First-principles data

Formula, Space group, Theory, Computed smallest valence-to-conduction band separation at the same k-point [eV], Computed fundamental gap including spin–orbit effects [eV], experimental value
CaPb₂Se₄Sn, "P2/m, #10", HSE06, 0.47, 0.00, -
CDO-type zeolite silica, "Cmcm, #63", HSE06, 7.32, 7.32, "SiO2 (P42/mnm): optical gap 8.75 eV (single crystal, 290 K, optical absorption threshold); SiO2 (phase not stated): band gap 8.6 eV (bulk)"